Simulation summary

CaAgF5 (space group P21/c) was studied in r²SCAN, where its energy of formation equals -2.43 eV/atom. Within r2SCAN+rVV10 shifted to the HSE06 gap, Sr3In2As4 (space group Pnnm) is found to have a calculated onset above band gap of 0.10 eV, an onset of direct absorption at 10 per μm of 2.22 eV, a direct absorption at 589 nm of 7.3 per μm and an efficiency of an ideal solar cell 0.5 μm thick by direct absorption of 23.8 %. Within r2SCAN+rVV10 shifted to the HSE06 gap, AgLaSrTe3 (space group Cmcm, No. 63) is found to have a calculated onset above band gap of 0.47 eV, an onset of direct absorption at 10 per μm of 2.86 eV, a direct absorption at 589 nm of 1.4 per μm and an efficiency of an ideal solar cell 0.5 μm thick by direct absorption of 15.9 %. monoclinic cupric fluoride was studied in PBE+D3, where its calculated band gap equals 0.62 eV. Within r2SCAN shifted to the HSE06 gap+SOC, La2PoO2 (space group I4/mmm) is found to have a refractive index at 589 nm (across c) of 3.19 and a refractive index at 589 nm (along c) of 2.72. Within r²SCAN, CoRhPd2 (space group P-6m2) is found to have a largest atomic moment of 2.24 μB, a magnetisation of 0.82 T, a size of the spin polarisation at Fermi level of 62 % and a lead of parallel spins over the best other order of 64 meV per magnetic atom. TiPN3 (space group Amm2) (at 300 K) was studied in r²SCAN, where its median free path (heat carriers) equals 19 nm, its median speed (heat carriers) equals 5.5 km/s and its median lifetime (heat carriers) equals 2.9 ps. Within r²SCAN, Al2SrSb2O7 (space group R32, No. 155) is found to have a powder d of 1.73 pm/V, a largest d with pump and harmonic polarised alike of 2.51 pm/V and a Miller ratio of 0.142 pm/V. Within phonons at Γ and the response to a field (r2SCAN), Al8SbAs7 (space group F-43m) is found to have a static permittivity, as AMSET was given it of 10.5 and a polar phonon's effective energy of 48 meV. The point defect Nb_W in WSb2O6 (space group P-1, No. 2) (2i site at (0.27, 0.77, -0.0)) was studied in HSE (remark: further charges may be stable), where its transition level above valence band (0/-1) equals 0.33 eV and its transition level below conduction band (0/-1) equals 2.11 eV. Zr6FeGe2 (space group P-62m) was studied in r²SCAN, where its permittivity at 633 nm (ε1) equals -0.16 and its permittivity at 633 nm (ε2) equals 20. Within r²SCAN, YbAuGaAl2 (space group I4mm) is found to have a reflectance (450 nm) of 58 %, a reflectance (550 nm) of 54 %, a reflectance (633 nm) of 51 % and a reflectance (650 nm) of 53 %. Within r²SCAN, GaZnZr6 (space group Pm-3, No. 200) is found to have a field gradient Vzz (Zr) of 12.1 ×10²¹ V/m², a field gradient's asymmetry (Zr) of 0.12, a quadrupole coupling size (Zr) of 51.3 MHz, a highest NQR line (Zr) of 15.3 MHz, a field gradient Vzz (Zn) of 0.00 ×10²¹ V/m² and a field gradient Vzz (Ga) of 0.00 ×10²¹ V/m². Within HSE, CuSbTeSe (space group P3m1) is found to have a calculated band gap with spin-orbit coupling of 0.83 eV and an energy above competing phases of 37 meV/atom. Within r²SCAN, CsSmSe2O6 (space group C2/c, No. 15) (remark: 4f levels left out) is found to have an energy above hull of 0.0 meV/atom and a density of 5.08 g/cm³. Within BEEF-vdW, CrCl2 (chromous chloride) (space group Pnnm, No. 58) is found to have a lattice constant a of 6.230 Å, a lattice constant b of 7.124 Å and a lattice constant c of 3.467 Å. Measurements on CrCl2 (Pnnm) find a = 6.621, b = 5.957, c = 3.48 Å (diffraction, on the paper's own axes). Within HSE, Fe2Ba2OS2F2 (space group I4/mmm, No. 139) is found to have a strength of the strongest infrared line in HSE06 of 1243 km/mol per formula unit, a strength per volume of all the infrared lines in HSE06 of 24.47 km/mol per Å³, a share of the strongest infrared line in the strength of all, in HSE06 of 31 % and a highest vibration at Γ, without the longitudinal shift, in HSE06 of 418 cm⁻¹. Within r²SCAN, CrHo3B7 (space group Cmcm, No. 63) is found to have a reflectance (450 nm) of 40 %, a reflectance (550 nm) of 43 %, a reflectance (633 nm) of 42 % and a reflectance (650 nm) of 43 %. Within r²SCAN, a randomly substituted solid solution of Fe0.233Ni0.767B (space group Cmcm, No. 63) is found to have a mean sizes of spin moments in atomic spheres (Fe) of 1.57 μB. Fr2NiH6 (space group Fm-3m) was studied in r²SCAN, where its energy above hull equals 0.0 meV/atom, its density equals 4.72 g/cm³ and its formation energy with spin-orbit coupling equals -0.234 eV/atom. The (121) surface plane of orthorhombic NGO (against: InP) was studied in r²SCAN (remark: about 0.6 eV less on a face of like energy; 4f levels left out), where its surface semilocal ionisation energy equals 7.11 eV and its surface semilocal electron affinity equals 2.59 eV. Ga4Ir2RuSr (space group R-3m, No. 166) was studied in r²SCAN, where its states at Fermi level with spin-orbit coupling equals 0.38 per eV per atom. Within r2SCAN+rVV10, TlK3I4 (space group I4/mmm, No. 139) is found to have an energy above hull of 5 meV/atom, a cohesive energy of 2.81 eV/atom, a density of 4.03 g/cm³ and a formation energy with spin-orbit coupling of -1.414 eV/atom. Y2Ni8P (space group Amm2) was studied in r²SCAN, where its net moment equals 0.12 μB/atom. Zn2Ag4Ba (space group I4/mmm, No. 139) was studied in r²SCAN, where its elastic constant (C11) equals 91.7 GPa, its elastic constant (C12) equals 61.3 GPa, its elastic constant (C13) equals 39.8 GPa, its elastic constant (C33) equals 118 GPa, its elastic constant (C44) equals 18.4 GPa and its elastic constant (C66) equals 9.7 GPa. Within HSE, Mg2V2O7 (magnesium pyrovanadate) (space group C2/c, No. 15) is found to have a net moment of 0.00 μB/atom. Ag2CuPd2 (space group C2/c, No. 15) was studied in r²SCAN, where its nearest neighbours (Pd–Pd) equals 2.69 Å, its nearest neighbours (Pd–Cu) equals 2.71 Å and its nearest neighbours (Cu–Ag) equals 2.73 Å. LiNbF6 (lithium hexafluoroniobate) (space group R-3, No. 148) was studied in r2SCAN+rVV10, where its net moment equals 0.00 μB/atom. Within AM05, RhFeTi4 (space group P4/mmm, No. 123) is found to have an energy of formation of -0.44 eV/atom. A randomly substituted solid solution of MnIr0.25Ga0.75 (space group P4/mmm, No. 123) was studied in r²SCAN, where its mixing energy equals 3.4 meV/atom, its interaction parameter equals 0.036 eV per shared site, its density equals 9.01 g/cm³ and its volume above Vegard's law equals 2.4 %. Within HISS, Cu2Pd3 (space group R-3m, No. 166) is found to have a volume of 13.9 Å³/atom. Within r2SCAN+rVV10 shifted to the HSE06 gap, MgTlCs2Cl5 (space group Immm, No. 71) is found to have a refractive index at 589 nm (along a) of 1.76, a refractive index at 589 nm (along b) of 1.75 and a refractive index at 589 nm (along c) of 1.74.